{"formula": "Zr₄SnTe₅", "sg": "C2/m", "xc": "r2SCAN+rVV10", "states at the Fermi level per eV per atom of its element (Zr 4d)": 0.81, "states at the Fermi level per eV per atom of its element (Sn 5s)": 0.006, "states at the Fermi level per eV per atom of its element (Sn 5p)": 0.099, "states at the Fermi level per eV per atom of its element (Te 5s)": 0.004, "states at the Fermi level per eV per atom of its element (Te 5p)": 0.15}
{"formula": "Tl₃TiBr₆", "sg": "P2₁/c", "xc": "r2SCAN+U+rVV10", "electrons per atom (filled shells, Tl 6s)": 1.9, "band centre from the valence band top (filled shells, Tl 6s) [eV]": -4.05, "electrons per atom (filled shells, Tl 6p)": 0.8, "electrons per atom (filled shells, Ti 3d)": 2.4, "band centre from the valence band top (filled shells, Ti 3d) [eV]": -2.10, "electrons per atom (filled shells, Br 4p)": 5.4}
{"formula": "BaCu₂O₂", "sg": "I4₁/amd", "case": "[100], [001] shear strain component = +1.5%", "xc": "sX-LDA", "calculated smallest direct gap [eV]": 2.990}
{"formula": "Zn₂CuAg", "sg": "Imma", "xc": "optB88-vdW", "remark": "doubtful: it includes the strain energy of another functional's geometry", "energy of mixing from ZnAg and ZnCu in the Fd-3m structure [meV/atom]": 28.17}
{"formula": "YVS4", "sg": "P-1", "xc": "r2SCAN+rVV10", "electron mass (at 2° from b) [m_e]": 1.1, "electron mass (at 2° from the normal to the bc plane) [m_e]": 2.8}
{"formula": "C₂₄H₁₆", "sg": "P2₁", "case": "pressurized to 8 GPa", "xc": "HISS", "calculated band gap [eV]": 0.7, "measured": "C24H16 (P21): optical gap = 2.21 eV (film, UV-vis absorption onset)"}
{"formula": "Ti3Ta2Nb2Ru7", "sg": "Pm", "case": "neutral Ti vacancy (site 3 of 3), 28-atom cell, from the pure elements", "xc": "TM", "remark": "doubtful: it includes the strain energy of another functional's geometry", "defect formation energy [eV]": 3.4}
{"formula": "Sc₆N₃S₂O", "sg": "C2/m", "xc": "DFT-PBEsol", "volume [Å³ per atom]": 13}
{"formula": "AgSbS₁₆F₆", "sg": "C2/c", "xc": "r2SCAN+D3(BJ)", "lattice constant a [Å]": 17.30, "lattice constant b [Å]": 7.819, "lattice constant c [Å]": 15.53, "density [g/cm³]": 2.770, "mean distance to the nearest neighbour [Å]": 2.033, "β of the conventional cell [°]": 102.2, "measured": "a = 17.535, b = 7.846, c = 15.675 Å (single crystal, single-crystal X-ray diffraction, on the paper's own axes)"}
{"formula": "KNiAsO4", "sg": "R-3", "case": "at 300 K", "xc": "r2SCAN+U", "median speed (heat carriers along the best direction) [km/s]": 2.5, "median lifetime (heat carriers along the best direction) [ps]": 16}
{"formula": "Ce₃FeAlS₇", "sg": "P6₃", "xc": "DFT-r2SCAN", "electron density of states mass [m_e]": 8.2, "effective density of conduction states at 300 K [per cm³]": 5.8e+20, "distance to the next conduction band of its spin [eV]": 0.20, "distance to the conduction bottom of the other spin [eV]": 0.01, "hole density of states mass [m_e]": 20, "effective density of valence states at 300 K [per cm³]": 2.3e+21}
{"formula": "RuP4O11", "sg": "P21/c", "xc": "r2SCAN+rVV10", "calculated band gap [eV]": 2.1}
{"formula": "La₆RuIr₂", "sg": "P2₁/c", "case": "193Ir Mössbauer spectroscopy", "xc": "DFT-r2SCAN", "isomer shift against Ir metal (Ir) [mm/s]": 3.02}
{"formula": "Ru2PtAl3", "sg": "P4/mmm", "case": "at 20 GPa", "xc": "SCAN", "density of states within about 0.2 eV of the Fermi level [states/eV per atom]": 0.402}
{"formula": "Y₄AlS₃", "sg": "I4/mmm", "case": "keeping the Y₄InS₃ lattice", "xc": "HSEsol", "bulk modulus [GPa]": 74}
{"formula": "C₁₈H₃₀CdN₄O₆S₂", "sg": "P-1", "xc": "r2SCAN+rVV10", "energy of formation [eV per atom]": -0.3}